| Compound | Space group | System | Functional | Remark | Result | experiment |
|---|---|---|---|---|---|---|
| Fe2Pt | P-3m1 | external pressure of 20 GPa | HSE06 hybrid DFT | - | electronic DOS in a window of about ±0.2 eV centered on the Fermi energy 0.385 states/eV per atom; spin polarisation near the Fermi level -39.48 %; maximum local spin moment 3.346 Bohr magnetons | - |
| wurtz-stannite Ag2ZnSiS4 | - | - | PBEsol+D3 | - | calculated minimum direct band gap 1.612 eV | Ag2ZnSiS4 (Pc): optical gap = 3.28 eV |
| C10H11BrClNO3 | P21 | - | r2SCAN+SOC | - | VB spin splitting 40 meV; coefficient α of the SOC-induced valence-band spin splitting 0.25 eV Å; spin-orbit-induced spin splitting in the conduction band 3 meV | - |
| RuCrSb2 | Pmc21 | two-up, two-down spin sequence | OFR2 | doubtful | total energy with respect to the solution started from parallel spins 91.19 meV per Cr atom | - |
| cubic GdNiSb | - | absolute temperature 600 K | r2SCAN meta-GGA | - | phonon thermal conductivity 3.2 W/(m K); lattice contribution to thermal conductivity in the isotopically pure limit 3.2 W/(m K); lattice thermal conductivity at a grain size of 100 nm 2.7 W/(m K); lattice contribution to the thermal diffusivity 1.7 mm²/s; constant-volume volumetric heat capacity ρc_v 1.90 MJ/(m³ K); anharmonic linewidth/frequency (heat-capacity-weighted, %) 2.9 | - |
| Ba3B6O11F2 | P21 | - | r2SCAN meta-GGA | - | single-crystal elastic constant C11 150 GPa; single-crystal elastic constant C12 47.6 GPa; single-crystal elastic constant C13 72.1 GPa; single-crystal elastic constant C22 207 GPa; single-crystal elastic constant C23 78.2 GPa; single-crystal elastic constant C33 112 GPa | - |
| silver metagermanate(010) surface | P212121 | O termination above O and AgGe | r2SCAN meta-GGA | - | mean of the two principal surface stresses (tension positive) 0.3 N/m | - |
| SrZn2N2(10-10) surface | P-3m1 | a half-occupied layer of Sr termination above ZnN, from the bulk band edges | HSE06 hybrid DFT | The ionisation energy lies outside the usual range, so it may be wrong | surface electron affinity 0.21 eV | - |
| manganese gallate | Fd-3m | - | r2SCAN+U | - | maximum phonon frequency 705 1/cm; average phonon frequency ⟨ω⟩ 362 1/cm; Debye temperature ΘD based on the mean phonon frequency ⟨ω⟩ 694 K; largest gap in the phonon spectrum 40 1/cm; zero-point energy 67.3 meV atom⁻¹; constant-volume specific heat capacity at 298 K 0.516 kJ/(kg K) | - |
| CaScMg2Au4 | R-3m | - | r2SCAN meta-GGA | metallic, and in good metals electrons carry most of the heat | ratio of bulk to shear moduli (K/G) 3.04; longitudinal speed of sound 3.34 km s⁻¹; transverse sound velocity 1.60 km s⁻¹; average speed of sound 1.80 km s⁻¹; ΘD 199 K; lower limit of lattice thermal conductivity 0.50 W/(m K) | - |
| KCu3Se2 | C2/m | - | r2SCAN meta-GGA | - | ratio of bulk to shear moduli (K/G) 2.67; longitudinal speed of sound 3.45 km s⁻¹; transverse sound velocity 1.72 km s⁻¹; average speed of sound 1.94 km s⁻¹; ΘD 214 K; lower limit of lattice thermal conductivity 0.53 W/(m K) | - |
| melilite-type Sr2MnSi2O7(100) surface | - | O termination above Sr | r2SCAN+U | - | local magnetic moment of the topmost Mn atoms 3.84 Bohr magnetons | - |
| Bi2MnTe4 | R-3m | - | rev-vdW-DF2 | - | total magnetic moment per atom 0.00 μ_B/atom | - |
| RbTiO(AsO4) | Pna21 | - | HSE06+D3 | - | average volume per atom 14.5 Å³/atom | volume = 14.90 Å³/atom (295 K, diffraction) |
| K2Zn2Si8O19 | C2 | - | r2SCAN meta-GGA | - | 2p-projected electron count per O site in the occupied bands 5.2; barycentre of the filled part of the O 2p band referenced to the valence band edge Ev -3.06 eV | - |
| Rb4MgP2 | R-3m | - | PET-MAD-S 1.6 (machine-learned potential) | - | lowest zone-centre optic mode frequency (negative when imaginary) 37.49 1/cm; mean κ_lat (T = 300 K) 0.612 W/(m K); κL perpendicular to c at room temperature 0.674 W/(m K); c-axis lattice thermal conductivity at room temperature 0.486 W/(m K); average lattice thermal conductivity of the isotopically pure crystal at room temperature 0.613 W/(m K) | - |